DFT results

Experimentally, unstrained AgAlO2 (P63/mmc) has a volume of 11.09 Å³/atom (diffraction). Within DFT-LDA, delafossite silver aluminium oxide (R-3m, No. 166) (-0.8% [1-100] uniaxial strain) is found to have an atomic volume of 10.6 Å3/atom.